{"compound": "Ti2AlN", "space_group": "P63/mmc", "system": "Rh substituting for Al, 25% Rh", "method": "r2SCAN", "lattice constant a [Å]": 2.970, "lattice constant c [Å]": 13.47, "mean distance from the doped site to its 12 nearest neighbours [Å]": 2.822, "change in volume per atom [%]": -1.532}
{"compound": "Mg4IrCu", "space_group": "I422", "system": "at 5 GPa", "method": "r2SCAN", "lattice constant a [Å]": 6.205, "lattice constant c [Å]": 5.274, "density [g/cm³]": 5.773, "mean distance to the nearest neighbour [Å]": 2.643, "shortest distance from Mg to its first shell of neighbours [Å]": 2.647, "longest distance from Mg to its first shell of neighbours [Å]": 3.403}
{"compound": "MgCo2In", "space_group": "P4/mmm", "method": "r2SCAN", "lattice constant a [Å]": 4.261, "lattice constant c [Å]": 3.078, "density [g/cm³]": 7.635, "mean distance to the nearest neighbour [Å]": 2.628, "mean distance from Co to its 8 nearest neighbours [Å]": 2.628}
{"compound": "cubic K2GeF6", "lab value": "a = 8.357 Å (cubic), density 3.01 g/cm³ (cubic)", "method": "HSE06", "lattice constant a [Å]": 8.329, "density [g/cm³]": 3.044, "mean distance to the nearest neighbour [Å]": 2.057, "shortest distance between two atoms [Å]": 1.800}
{"compound": "Cd5ZnTe6", "space_group": "R3, rhombohedral", "method": "r2SCAN", "lattice constant a [Å]": 7.926, "lattice constant c [Å]": 22.53}
{"compound": "PdSiS3", "space_group": "C2/m, monoclinic", "system": "Bi(Pd) center, 1 in 6", "method": "r2SCAN+rVV10", "remark": "doubtful", "lattice constant a [Å]": 13.86}
{"compound": "MgZn2O3", "space_group": "P3m1, trigonal", "method": "r2SCAN", "lattice constant a [Å]": 3.227, "lattice constant c [Å]": 7.875, "density [g/cm³]": 4.747, "mean distance to the nearest neighbour [Å]": 1.969, "shortest distance from O to its first shell of neighbours [Å]": 1.962, "longest distance from O to its first shell of neighbours [Å]": 1.983}
{"compound": "Ga4Al3P2As5", "space_group": "P1, triclinic", "system": "Ge(P) center (next to 2 Al and 2 Ga), 1 in 4", "method": "r2SCAN", "lattice constant a [Å]": 3.972, "lattice constant b [Å]": 6.891, "lattice constant c [Å]": 12.00, "mean distance from the doped site to its 4 nearest neighbours [Å]": 2.435, "change in volume per atom [%]": 1.095}
{"compound": "Cs2Hg3S4", "space_group": "Ibam, orthorhombic", "lab value": "a = 6.278, b = 11.601, c = 14.431 Å (293 K, diffraction, on the paper's own axes)", "method": "revPBE", "lattice constant a [Å]": 6.561, "lattice constant b [Å]": 12.432, "lattice constant c [Å]": 14.986}
{"compound": "In7GaSe6S2", "space_group": "P1, triclinic", "method": "r2SCAN+D3(BJ)", "lattice constant a [Å]": 3.949, "lattice constant b [Å]": 6.848, "lattice constant c [Å]": 17.09}
{"compound": "Y5Si3", "space_group": "P6_3/mcm, hexagonal", "lab value": "a = 8.403, c = 6.303 Å", "method": "HSE06", "lattice constant a [Å]": 8.439, "lattice constant c [Å]": 6.381}
{"compound": "AgCuZnSnTe4", "space_group": "I-4, tetragonal", "system": "Bi(Sn) center, 1 in 4", "method": "r2SCAN", "lattice constant a [Å]": 6.305, "lattice constant c [Å]": 12.36, "mean distance from the doped site to its 4 nearest neighbours [Å]": 2.985, "change in volume per atom [%]": 0.738}
{"compound": "Cs2LiIrBr6", "space_group": "P-3m1, trigonal", "system": "Te(Br) center, 1 in 18", "method": "HSE06", "lattice constant a [Å]": 7.722, "lattice constant c [Å]": 6.572, "mean distance from the doped site to its 2 nearest neighbours [Å]": 2.749, "change in volume per atom [%]": 1.577}
{"compound": "CsErS2", "space_group": "P6_3/mmc, hexagonal", "lab value": "a = 4.041 Å", "method": "PBEsol", "remark": "not the ground state", "lattice constant a [Å]": 4.036, "lattice constant c [Å]": 15.67, "density [g/cm³]": 5.473, "mean distance to the nearest neighbour [Å]": 2.899}
{"compound": "Ti2InC", "space_group": "P63/mmc", "lab value": "a = 3.13, c = 14.06 Å (MAX phase)", "method": "r2SCANh", "lattice constant a [Å]": 3.122, "lattice constant c [Å]": 14.120}
{"compound": "WMo2Mn", "space_group": "F-43m, cubic", "method": "r2SCAN", "lattice constant a [Å]": 6.139, "density [g/cm³]": 12.37, "mean distance to the nearest neighbour [Å]": 2.658}
{"compound": "CH3Cl", "space_group": "Cmc2_1, orthorhombic", "system": "at 1.5 GPa", "method": "HSE06+D3", "lattice constant a [Å]": 6.081, "lattice constant b [Å]": 4.854, "lattice constant c [Å]": 7.274, "density [g/cm³]": 1.562, "mean distance to the nearest neighbour [Å]": 1.222, "shortest distance from C to its first shell of neighbours [Å]": 1.084}
{"compound": "KInCl3", "space_group": "R-3", "system": "Pb substituting for In (site 2 of 2), 12.5% Pb", "method": "r2SCAN", "lattice constant a [Å]": 7.739, "lattice constant c [Å]": 18.05, "mean distance from the doped site to its 6 nearest neighbours [Å]": 2.911, "change in volume per atom [%]": -0.217}
{"compound": "Mo2FeB2", "space_group": "P4/mbm, tetragonal", "system": "Ni(Fe) center, 1 in 6", "method": "PBEsol", "lattice constant a [Å]": 5.694, "lattice constant c [Å]": 3.145, "mean distance from the doped site to its 4 nearest neighbours [Å]": 2.300, "change in volume per atom [%]": -0.057}
{"compound": "Tl2Te", "space_group": "C2/c, monoclinic", "method": "PBE", "lattice constant a [Å]": 16.275, "lattice constant b [Å]": 9.204, "lattice constant c [Å]": 32.264, "cell angle β [degrees]": 98.53}
{"compound": "Mg3ZnO4", "space_group": "P-43m", "system": "Cu substituting for Zn, 1 in 4", "method": "r2SCAN", "lattice constant a [Å]": 4.555, "mean distance from the doped site to its 4 nearest neighbours [Å]": 1.995, "change in volume per atom [%]": -0.056}
{"compound": "ScFeC2", "space_group": "Amm2", "method": "PBEsol", "lattice constant a [Å]": 3.190, "lattice constant b [Å]": 4.460, "lattice constant c [Å]": 5.776, "density [g/cm³]": 5.045, "mean distance to the nearest neighbour [Å]": 1.774}
{"compound": "Cu2MoCl6", "space_group": "R-3", "method": "r2SCAN+D3(BJ)", "lattice constant a [Å]": 6.203, "lattice constant c [Å]": 17.37, "density [g/cm³]": 3.750, "mean distance to the nearest neighbour [Å]": 2.233, "mean spacing of the layers [Å]": 5.790}
{"compound": "K6Yb3P5S20", "space_group": "C2/c", "method": "PBE+D3", "lattice constant a [Å]": 26.896, "lattice constant b [Å]": 12.464, "lattice constant c [Å]": 25.012, "cell angle β [degrees]": 117.49}